Calculated properties

Within HSE06, Nd2TiO5 (Pnma) (remark: 4f levels left out) is found to have a theoretical minimum vertical gap between the valence and conduction bands of 5.27 eV.

La6RuAg2 (P21/c) was studied in r2SCAN, where its La 5d projected DOS at the Fermi level (states/eV per La atom) equals 0.99, its La 4f projected DOS at the Fermi level (states/eV per La atom) equals 0.10, its Ru 4d projected DOS at the Fermi level (states/eV per Ru atom) equals 0.32 and its Ag 4d projected DOS at the Fermi level (states/eV per Ag atom) equals 0.050.

beta-SeO2 (#26) was studied in HSE06+D3, where its theoretical minimum vertical gap between the valence and conduction bands equals 5.64 eV, its mass per unit volume equals 4.37 g/cm³ and its E_compound − E_competing phases equals 7 meV/atom. As measured, SeO2 (downeyite, P42/mbc) has a density of 4.161 g/cm³ (X-ray).

Within r2SCAN+rVV10, Ge3F8 (P21/c) is found to have a repeat distance per layer in the bulk of 4.47 Å and a shortest interlayer contact of 2.86 Å.

Mn3Li8Si4O15 (#8) was studied in r2SCAN+U, where its magnetic moment equals 0.00 Bohr magnetons per atom.

Within PBEsol, Hf6N2O (#162) (lattice parameters set to Ti6N2O values) is found to have a theoretical band-gap energy of 0.00 eV.

Within a hybrid's calculation of manganese's light (HSE06 ΔSCF on r2SCAN+U's structure, scaled to measurement), RbCd2Cl5 (rubidium cadmium chloride) (#63) is found to have a Mn²⁺ photoluminescence (PL) energy of 2.044 eV.

Within r2SCAN+rVV10, Rb2NbSe3 (rubidium niobium selenide) (#2) is found to have a DOS effective mass md* of the conduction band of 2.6 m0, an effective density of states in the conduction band at 300 K of 1.1e+20 cm⁻³, an energy separation between the two lowest conduction bands of 0.29 eV, an effective mass of holes of 5.5 m0, an effective hole mass for density of states calculations of 7.9 m0 and a valence-band effective DOS at 300 K of 5.6e+20 cm⁻³.

Within N12, VIr2TeSe5 (Cm) (remark: doubtful: it includes the strain energy of another functional's geometry) is found to have an alloy formation enthalpy from the C2/m parent compounds VIr2Te6 and VIr2Se6 of 28.89 meV/atom.

Within r2SCAN, Na2MnHfS4 (sodium manganese hafnium sulfide) (#10) is found to have an E_above_hull of 26 meV/atom, a cohesion energy of 4.49 eV/atom, a mass per unit volume of 4.25 g/cm³ and an E_form (SOC) of -1.543 eV/atom.

Within r2SCAN, Cu(AsF6)F (Imma) is found to have an E_above_hull of 0.0 meV/atom, a cohesion energy of 3.56 eV/atom and a mass per unit volume of 3.58 g/cm³.

Within r2SCAN+rVV10, MgCaSrSbP (#36) is found to have a single-crystal elastic constant C44 of 20.7 GPa, a single-crystal elastic constant C55 of 37.2 GPa and a single-crystal elastic constant C66 of 39.1 GPa.

Within r2SCAN+U, MnTiB2O6 (#148) (temperature: 600 K) is found to have a median mean free path of heat carriers of 9.7 nm, a median heat-carrier speed of 4.1 km s⁻¹ and a median lifetime of heat-carrying phonons of 2.1 ps.

A N dopant on an O site in BiNbO4 (bismuth niobium oxide) (#2) (Wyckoff position 2i (0.42, 0.45, 0.23), at the chemical potential limit that most favours the defect) was studied in r2SCAN with HSE06 band edges, where its defect formation energy of the +2 charge state for EF at the valence band edge equals 1.10 eV, its defect formation energy of the 0 charge state for EF at the valence band edge equals 3.57 eV and its defect formation energy of the -1 charge state for EF at the valence band edge equals 4.55 eV.

Within r2SCAN, intermetallic CrNiRh2 (#123) is found to have a mean Bader charge on chromium atoms of 0.97 e, a mean Bader charge on nickel atoms of 0.00 e and a mean Bader charge on rhodium atoms of -0.48 e.

intermetallic Mo3Ag (#10) was studied in PBEsol, where its enthalpy of formation equals 0.37 eV/atom.